Task: estimate the r²SCAN+SOC result for Fr₂ZnCdI₆ in P3̄m1 (at the lattice parameters of Fr₂MgZnI₆).
Answer: calculated band-gap energy 2.1 eV

Q: What does r²SCAN+rVV10 give for Na₂TlNpBr₆ in R3?
A: The calculated band-gap energy is 1.9 eV.

Task: estimate the DD-r²SCANH result for Ba3Sm4O9 in R3 (remark: 4f levels left out).
Answer: calculated band-gap energy 5.9 eV

Q: What does r²SCAN+rVV10 give for Na₅SrBr₇ in Cmcm?
A: The calculated band-gap energy is 4.9 eV.

Task: estimate the G0W0 from HSE06 result for cotunnite-type tin(II) chloride in Pnma (lattice parameters and atomic positions from r2SCAN+rVV10).
Answer: calculated band-gap energy 5.0 eV
Measurements on SnCl2 (Pnma) find a band gap of 3.9 eV (300 K, diffuse reflectance).

Q: What does r2SCAN give for Rb2PaSi3O9 in P63/m?
A: The calculated band-gap energy is 1.1 eV.

Q: What does HSE06 give for Cr₂AlB₂ in Cmmm?
A: The calculated band-gap energy is 0.0 eV.

Q: What does HSE06 give for Ag₂MnSnTe₄ in I4̄2m?
A: The calculated band-gap energy is 0.8 eV.

Task: estimate the HSEsol result for BaAuGa₂Si in I4mm.
Answer: calculated band-gap energy 0.0 eV

Task: estimate the HSE06 result for Fe2In3 in P-3m1 (+2% biaxial strain in the (0001) plane, other dimensions held).
Answer: calculated band-gap energy 0.0 eV

Q: What does HSE06 give for GaAlTe₂ in P6̄m2?
A: The calculated band-gap energy is 1.2 eV.

Q: What does r2SCAN give for ReP₂O₇ in P1̄?
A: The calculated band-gap energy is 2.0 eV.

Task: estimate the HSE06 result for Au4InSb in Cm.
Answer: calculated band-gap energy 0.0 eV

Q: What does HSE06 give for AgAl(SO₄)₂ in C2/m?
A: The calculated band-gap energy is 5.6 eV.

Task: estimate the HSE06 result for TaBO4 in I41/amd.
Answer: calculated band-gap energy 5.2 eV

Q: What does LDA give for IrCoNi₄Al₆ in I4mm?
A: The calculated band-gap energy is 0.0 eV.

Task: estimate the HSE06 result for NbMnRuSn in F4̄3m.
Answer: calculated band-gap energy 0.0 eV

Q: What does HSE06+D3 give for N in P42/mnm?
A: The calculated band-gap energy is 9.1 eV.
When N2 (Pa-3) is measured, the optical gap is 8.5 eV (film, 6 K, VUV absorption).

Q: What does HSE06 give for C₄H₁₄Br₄N₂Pd in P2₁/c?
A: The calculated band-gap energy is 2.3 eV.

Task: estimate the r2SCAN result for ZrZn₂Sb in I4̄m2.
Answer: calculated band-gap energy 0.0 eV

Q: What does HSE06 give for TlBrCl₄ in C2/c?
A: The calculated band-gap energy is 2.7 eV.

Q: What does mTASK give for BeCN₂ in I4̄m2 (pressurized to 2.5 GPa)?
A: The calculated band-gap energy is 5.0 eV.

Task: estimate the r²SCAN+rVV10 result for Rb₄Ce₃NpS₈ in R3̄m.
Answer: calculated band-gap energy 0.7 eV

Task: estimate the r²SCAN+U+rVV10 result for BiTiSiO₅ in P2₁/c.
Answer: calculated band-gap energy 1.7 eV